Pt₂NiSc (I4/mmm, no. 139)
functional: r2SCAN meta-GGA
volume: 15.0 Å³/atom

Sc₃CaO₅ (Cmcm, no. 63)
functional: r2SCAN meta-GGA
volume: 11.8 Å³/atom

KNbSe2 (P63/mmc)
functional: DFT-LDA
elastic constant C33: 143.2 GPa
elastic constant C44: 44.41 GPa
Poisson's ratio (Hill average): 0.237
longitudinal speed of sound in a polycrystal: 4.804 km/s
transverse speed of sound in a polycrystal: 2.819 km/s
elastic Debye temperature: 334.7 K

HfWSi2C4 (P3m1)
functional: MS-PBEl
formation energy: 0.14 eV/atom

SiP, 2D sheet, two layers, turned 180°, P over Si
functional: vdW-DF3-opt2
binding energy of the two layers: 0.319 J/m²

Sc4Pd5Au (C2/m)
functional: r2SCAN meta-GGA
electrons per atom (filled shells, Sc 3d): 1.7
band centre from the Fermi level (filled shells, Sc 3d): -2.65 eV
electrons per atom (filled shells, Pd 4d): 9.3
band centre from the Fermi level (filled shells, Pd 4d): -3.49 eV
electrons per atom (filled shells, Au 5d): 9.6
band centre from the Fermi level (filled shells, Au 5d): -5.39 eV

Sc2Fe (P-1)
functional: r2SCAN+DMFT at 600 K with a fixed double counting, paramagnetic
paramagnet's gap by DMFT: 0.0 eV
mass enhancement by DMFT: 1.30
electronic heat capacity coefficient γ by DMFT, per formula unit: 8.4 mJ/(mol K²)
largest instantaneous local moment along one axis by DMFT: 1.84 μB
paramagnet's largest lasting local moment along one axis by DMFT: 0.40 μB

InSi (Cmcm)
functional: GAM
density of states within about 0.2 eV of the Fermi level: 0.412 states/eV per atom

Rb3Li2TiF9 (P-3m1)
functional: r2SCAN meta-GGA
mean Bader basin volume (Rb): 23.4 Å³
mean Bader basin volume (Li): 3.4 Å³
mean Bader basin volume (Ti): 6.4 Å³
mean Bader basin volume (F): 15.5 Å³

Mg₄Ca₃Sr₂ (P3̄m1, no. 164)
functional: r2SCAN meta-GGA
interband ε2 (3 eV): 4.2
interband ε2 (5 eV): 2.2

Fe₂CaC₂ (Fddd, no. 70)
functional: r2SCAN meta-GGA
bulk modulus: 209 GPa

InScTe₃ (Cmc2₁, no. 36)
functional: r2SCAN+rVV10
vibrational free energy (50 K): 20 meV/atom
vibrational free energy (100 K): 13 meV/atom
vibrational free energy (200 K): -15 meV/atom
vibrational free energy (298 K): -55 meV/atom
vibrational free energy (600 K): -221 meV/atom
vibrational free energy (1000 K): -502 meV/atom

CaAlO₄B (Ccc2, no. 37), at 600 K
functional: r2SCAN meta-GGA
cubic forces at classical thermal displacements percent of harmonic: 19
four phonon percent of heat carrying phonons scattering: 24
tunnelling percent of conductivity: 32

InS (R3m, no. 160)
functional: r2SCAN+rVV10
remark: without LO-TO splitting
highest zone-center phonon: 296 cm-1
experiment: InS (Pnnm): highest zone-centre phonon = 317.6 cm⁻¹ (single crystal, 300 K, Raman scattering)

Zn₃BeTe₄ (I4̄2m, no. 121)
functional: DFT-LDA
remark: doubtful: it includes the strain energy of another functional's geometry
formation energy: -0.36 eV/atom

CoBiNaF₆ (P3̄1c, no. 163)
functional: r2SCAN+U
distance to the next valence band of its spin: 0.00 eV

HfS2 (Fd-3m), Cl on S's site, in the growth that favours it most
functional: r2SCAN with HSE06 band edges
remark: Its formation energy is below zero at every Fermi level, so either the crystal takes up this defect in bulk, or a competing phase that would limit it isn't listed
formation energy with Fermi level at valence band top (charge +1): -1.59 eV
formation energy with Fermi level at valence band top (charge 0): -0.16 eV

AuMn₂C (P6₃/mmc, no. 194), neutral V_C defect, 32-atom cell
functional: DFT (PBEsol)
density of states within about 0.4 eV of the Fermi level: 0.715 states/eV per atom
spin polarisation near the Fermi level: -2.97 %
net spin moment of the cell: 39.43 μB
largest spin moment on one atom: 2.663 μB

AgCu₃Ti₂ (P6̄m2, no. 187)
functional: PET-OMAD-S (machine-learned potential)
bulk modulus: 135 GPa

CaCuScTe3 (P21/m), holes
functional: HSE06 + SOC
highest power factor over relaxation time (with a coefficient of at least 100 microvolt per K, 300 K): 4.9 ×10¹⁰ W/(m K² s)

PdSn4 (Ccce)
functional: r2SCAN meta-GGA
density of states within about 0.2 eV of the Fermi level: 0.327 states/eV per atom

La₃Ba (R3̄m, no. 166)
functional: r2SCAN meta-GGA
plasma frequency: 2.28 eV
rms Fermi velocity: 2.68 ×10⁵ m/s
resistivity times mean free path: 27.4 ×10⁻¹⁶ Ω m²
lowest plasma frequency: 2.19 eV
highest plasma frequency: 2.45 eV
resistivity times mean free path along best axis: 24.0 ×10⁻¹⁶ Ω m²

Ca3Ag2In (Cmmm)
functional: r2SCAN meta-GGA
volume: 26.1 Å³/atom

SrP2O6 (P21/c), (010) surface, ending in O over PO, O, O and P
functional: r2SCAN meta-GGA
surface energy: 0.65 J/m2